First-principles data

crystal  symmetry  observed  method  result
hexagonal ScBC  P63/mmc, hexagonal  -  the RPA on formation and cohesion (on PBEsol's orbitals)  cohesive energy E_coh from ACFDT-RPA 6.01 eV per atom; formation energy E_f at the RPA level -0.65 eV per atom
tetragonal ZrAl intermetallic  P4/mmm, tetragonal  -  the RPA on formation and cohesion (on PBEsol's orbitals)  cohesive energy E_coh from ACFDT-RPA 5.07 eV per atom
orthorhombic Ba5Ti3O11 (barium titanium oxide)  Amm2, orthorhombic  -  the RPA on formation and cohesion (on PBEsol's orbitals)  cohesive energy E_coh from ACFDT-RPA 5.79 eV per atom
rock-salt magnesium sulfide  Fm-3m, cubic  cohesive energy = 739 kJ/mol (heats of formation), formation enthalpy = -345 kJ/mol, or -1.79 eV/atom (298 K, thermochemical tables)  the RPA on formation and cohesion (on PBEsol's orbitals)  cohesive energy E_coh from ACFDT-RPA 3.74 eV per atom; formation energy E_f at the RPA level -1.72 eV per atom